## CaMgZr<sub>2</sub>N<sub>4</sub> in R3m
r2SCAN meta-GGA results
magnetic moment: 0.00 μB per atom

## Cs<sub>2</sub>CeCuF<sub>6</sub> in Fm-3m
r2SCAN+U results
calculated VBM–CBM gap: 1.59 eV

## Rb2AgIrBr6 in P-3m1
HSE06, on r2SCAN+rVV10's cells results
rate of change of the HSE06 band gap with pressure: -183.4 meV per GPa

## cubic Mg<sub>2</sub>Sn
PET-OMAD-S (machine-learned potential) results
atomic volume: 25.5 Å³ per atom
experimental value: volume = 25.80 Å³/atom (diffraction)

## CoMnSiO4 in Cc
r2SCAN+U results
largest altermagnetic band splitting: 0.27 eV
mean altermagnetic band splitting: 0.044 eV
energy of the lowest non-altermagnetic order relative to the lowest altermagnetic order: 9.8 meV per magnetic atom

## ZrPtGe in F-43m
mBJ results
hole effective mass (harmonic mean over directions): 0.407 m0

## CsAgH<sub>2</sub> in I-42d
r2SCAN meta-GGA results
ΔH<sub>f</sub>: -0.13 eV per atom

## KNaSe<sub>3</sub> in Cmc2<sub>1</sub>
r2SCAN meta-GGA results
electronic contribution to the dielectric constant: 6.55